half-Heusler ScNiBi (F-43m, no. 216), tin substituting for bismuth, at the allowed chemical potentials that minimize its formation energy by r2SCAN with HSE06 band edges (remark: Its formation energy is below zero at every Fermi level, so either the crystal takes up this defect in bulk, or a competing phase that would limit it isn't listed) -> defect formation enthalpy with the Fermi energy at midgap -0.54 eV
Ni2GaAl2 (P-3m1) by r²SCAN -> bare intraband plasma frequency ħω_p 5.45 eV, lowest unscreened intraband plasma energy over electric-field directions 4.24 eV, first (lowest) plasmon energy 17.11 eV, absorptance averaged over the solar spectrum in the opaque limit 46 %, visible light transmittance of a 10 nm film 31 %, spectral extent of optical hyperbolicity 0.00 eV
tetragonal dicobalt boride (I4/mcm, no. 140), +2.4% biaxial strain parallel to (001) by r²SCAN -> magnetic moment per atom 0.91 μB/atom [lab value: unstrained Co2B (I4/mcm): saturation moment per atom = 0.507 μB (printed per 3d atom)]
monoclinic V3NiC (P21/m, no. 11) by r²SCAN -> magnetic moment per atom 0.04 μB/atom
monoclinic MgGa2TeO6 (C2/c, no. 15) by r²SCAN -> static dielectric constant ε0 13.3
orthorhombic Sr3CrN4 (Pbca, no. 61) by r²SCAN -> b-axis hole mass mh,b 4.1 m_e, hole eff. mass (c direction) 6.6 m_e, a-axis hole mass mh,a 6.9 m_e
monoclinic CsTaI6 (C2/m, no. 12) by r2SCAN+rVV10 (remark: doubtful: it includes the strain energy of another functional's geometry) -> ΔHf -1.10 eV atom⁻¹
hexagonal YbC6 (P63/mmc, no. 194) by r²SCAN -> elastic constant C11 763 GPa, elastic constant C12 83.9 GPa, elastic constant C13 51.1 GPa, elastic constant C33 150 GPa, elastic constant C44 27.8 GPa
triclinic Al(C4O4)(OH)·3H2O (P-1, no. 2) by r2SCAN+rVV10 -> bulk-to-shear modulus ratio 2.55, speed of sound (longitudinal) 5.06 km/s, S-wave velocity VS 2.57 km/s, average sound velocity 2.88 km/s, Debye temperature 412 K, κ_min 1.3 W/m-K
rhombohedral zirconium(IV) nitride (R-3m, no. 166) by r²SCAN -> shear modulus G 77.3 GPa, tensile modulus 207 GPa, Poisson's ratio 0.34, crystal density 6.35 g/cc, bulk modulus under hydrostatic loading 208 GPa, universal anisotropy 5.0 [lab value: Zr3N4 (Pnma): Young's modulus = 171.5 GPa (film, mean of five paired hardness and modulus readings); Zr3N4 (cubic (c-Zr3N4), I-43d): density = 7.15 g/cm³; Zr3N4 (cubic, I-43d): bulk modulus = 224 GPa]
K2H2Se (C2/c) by r²SCAN -> mean atomic volume 22.8 Å³ per atom
Nb2Mo3Se10 (Cm), at 1 GPa by r2SCAN+D3(BJ) -> length of lattice vector a 12.75 angstrom, unit-cell edge length b 3.355 angstrom, c 14.95 angstrom, crystal density 6.827 g/cc, average nearest-neighbor distance 2.538 angstrom, shortest Mo–neighbor distance in the first coordination shell 2.513 angstrom